Computed values

Q: What does r2SCAN+rVV10 give for Pb2Cu(OH)2Cl3 in I41/acd?
A: The electrons per atom (filled shells, O 2p) is 4.9, the band centre from the valence band top (filled shells, O 2p) is -4.85 eV, the electrons per atom (filled shells, H 1s) is 0.3, the band centre from the valence band top (filled shells, H 1s) is -7.20 eV, the electrons per atom (filled shells, Cl 3p) is 5.5 and the band centre from the valence band top (filled shells, Cl 3p) is -3.73 eV.

Q: What does DFT-r2SCAN give for 4H-germanium (temperature: 300 K)?
A: The median free path (heat carriers) is 230 nm, the median speed (heat carriers) is 2.8 km/s and the median lifetime (heat carriers) is 94 ps.

Task: estimate the DFT (LDA) result for rhombohedral perovskite lanthanum chromite.
Answer: largest spin moment on one atom 2.744 μB
In the lab, LaCrO3 (Pnma) shows an ordered moment of 2.49 μB (powder, for Cr, neutron diffraction).

Q: What does DFT-r2SCAN give for LaPdCuP2 in I-4m2?
A: The volume is 17.1 Å³/atom.

Task: estimate the DFT-HSE06 result for Ga3P2As in Imm2.
Answer: calculated smallest direct gap 2.298 eV

Q: What does r2SCAN+U give for Sr2Ti2O5 in Pbam?
A: The elastic constant (C11) is 203 GPa, the elastic constant (C12) is 51.3 GPa, the elastic constant (C13) is 82.0 GPa, the elastic constant (C22) is 181 GPa, the elastic constant (C23) is 91.6 GPa and the elastic constant (C33) is 281 GPa.

Task: estimate the DFT-PBEsol result for CaMgPN3 in Cm ((2,2) superlattice).
Answer: formation energy -1.08 eV/atom

Task: estimate the r2SCAN+D4 result for Ge2P2Se6 in P21/c.
Answer: exfoliation energy 19.3 meV/Å² and exfoliation energy without the dispersion term 8.1 meV/Å²

Task: estimate the DFT-r2SCAN result for SrCaGe in Pnma (temperature: 600 K).
Answer: lattice thermal conductivity 0.94 W/(m K), isotopically pure lattice thermal conductivity 0.95 W/(m K), lattice thermal conductivity in 100 nm grains 0.83 W/(m K), lattice thermal diffusivity 0.70 mm²/s, isochoric heat capacity 1.35 MJ/(m³ K) and heat capacity weighted anharmonic linewidth percent of frequency 3.5

Task: estimate the r2SCAN, from the Fermi surface result for Ti3Ge in I-4.
Answer: mean plasma frequency 1.47 eV

Q: What does DFT-r2SCAN give for silicon at a substitutional site next to sulfur at a substitutional site (SiC–SC) in cubic diamond (carbon)?
A: The binding energy (positive if they attract) (S_C(+2) + Si_C(0) → S_C–Si_C(+2)) is -0.55 eV, the binding energy (positive if they attract) (S_C(+1) + Si_C(0) → S_C–Si_C(+1)) is -0.65 eV, the binding energy (positive if they attract) (S_C(0) + Si_C(0) → S_C–Si_C(0)) is -0.24 eV and the binding energy (positive if they attract) (S_C(-1) + Si_C(0) → S_C–Si_C(-1)) is -0.14 eV.

Q: What does r2SCAN+U give for VP3O9 in Cc?
A: The site moments (V) is 1.56 μB.

Q: What does DFT-r2SCAN give for SrMgPaN3 in P21/m?
A: The hole mass (along b) is 0.91 m_e, the hole mass (along c) is 3.8 m_e and the hole mass (normal to the bc plane) is 14 m_e.

Task: estimate the DFT-r2SCAN result for Mg4In2Ga in Immm.
Answer: unscreened plasma energy of free electrons 5.90 eV, least unscreened plasma energy over polarisations 3.21 eV, lowest plasmon 11.65 eV, plasmonic quality −ε1/ε2 at 633 nm 0.83, sunlight absorbed by an opaque piece 21 % and daylight through a 10 nm film 11 %

Task: estimate the DFT-r2SCAN result for Hf3Sn2O10 in R-3m.
Answer: hole mass (harmonic mean over directions) 1.017 m_e

Task: estimate the r2SCAN+rVV10 result for K8PuO6 in R-3.
Answer: mean Bader basin volume (K) 27.2 Å³, mean Bader basin volume (Pu) 14.3 Å³ and mean Bader basin volume (O) 17.0 Å³

Task: estimate the PBEsol+DMFT result for a zirconium-for-titanium substitution (ZrTi) (8-fold site) in Ti5Si3O in P63/mcm (5% Zr-doped).
Answer: largest lasting moment of a d shell in the paramagnet 0.145 μB and largest instantaneous moment of a d shell 1.647 μB

Q: What does DFT-r2SCAN give for BaZnO2 in P3121?
A: The mean longitudinal polar phonon is 51 meV.

Task: estimate the r2SCAN+U result for Tl3Zn2VF9 in P-3m1.
Answer: mean spins with what they induce (V) 3 μB

Task: estimate the DFT-r2SCAN result for Bi2CrO6 in Aea2.
Answer: rms displacement along one axis at 0 K (Bi) 0.035 Å, rms displacement along one axis at 0 K (Cr) 0.043 Å and rms displacement along one axis at 0 K (O) 0.067 Å

Q: What does r2SCAN+rVV10 give for Fm-3m ScS(100) on Fm-3m MgO(100) (remark: this method failed a lab check: work of separation)?
A: The work of separation is 0.496 J/m².

Q: What does DFT-r2SCAN give for rhombohedral holmium oxyfluoride?
A: The static dielectric constant is 12.2.

Q: What does DFT-r2SCAN give for MgPtO3 in R3c?
A: The elastic constant (C11) is 319 GPa, the elastic constant (C12) is 142 GPa, the elastic constant (C13) is 156 GPa, the elastic constant (C33) is 268 GPa, the elastic constant (C44) is 134 GPa and the elastic constant (C14) is -26.3 GPa.

Task: estimate the r2SCAN+D3(BJ)+SOC result for Cu2InAlS3Se in P1.
Answer: volume 20.2 Å³/atom

Q: What does r2SCAN+rVV10 give for P42/mnm TiO2(101) on Fm-3m Pd(111) (remark: it rests on a soft mode; an idealized interface; this method failed its lab check)?
A: The inverse interface capacitance with relaxed ions is 0.4 m²/F and the added equivalent oxide thickness with relaxed ions is 0.1 Å.

Q: What does DFT-r2SCAN give for the (131) surface plane of Ce3OsSi in Fmmm?
A: The work function is 2.96 eV.

Q: What does HSE06 + SOC give for conduction-band electrons in RbAuO2 in Cmcm?
A: The Seebeck coefficient at 300 K (doping 1e+18 per cm³) is -618 μV/K, the Seebeck coefficient at 300 K (doping 1e+19 per cm³) is -420 μV/K, the Seebeck coefficient at 300 K (doping 1e+20 per cm³) is -230 μV/K and the Seebeck coefficient at 300 K (doping 1e+21 per cm³) is -88 μV/K.

Task: estimate the DFT-r2SCAN result for Hf2MnRh in P4/mmm.
Answer: field gradient Vzz (Hf) 2.53 ×10²¹ V/m², field gradient's asymmetry (Hf) 0.50, quadrupole coupling size (Hf) 206 MHz, highest NQR line (Hf) 43.0 MHz, field gradient Vzz (Mn) -2.80 ×10²¹ V/m² and field gradient's asymmetry (Mn) 0.00

Q: What does PBEsol+DMFT at 600 K with U = 4.4 eV and a fixed double counting, paramagnetic give for Ti4CrMnInAl in R3m (u: 4.4, double counting: fixed, bands: pbesol, kelvin: 600)?
A: The paramagnet's gap by DMFT is 0.0 eV, the paramagnet's largest lasting local moment along one axis by DMFT is 2.30 μB and the largest instantaneous local moment along one axis by DMFT is 3.05 μB.

Q: What does r2SCAN+rVV10 give for Fm-3m PtIn2(111) on P-3m1 CaI2(0001) (remark: this method failed a lab check: work of separation)?
A: The work of separation is 0.207 J/m².

Task: estimate the r2SCAN+rVV10 result for C14H6N2O4 in P-1.
Answer: formation energy -0.31 eV/atom

Task: estimate the DFT-r2SCAN result for L21 Ru2MnGa.
Answer: colour CIELAB (L*) 80, colour CIELAB (a*) 0.00, colour CIELAB (b*) -1 and colour CIELAB (C*) 1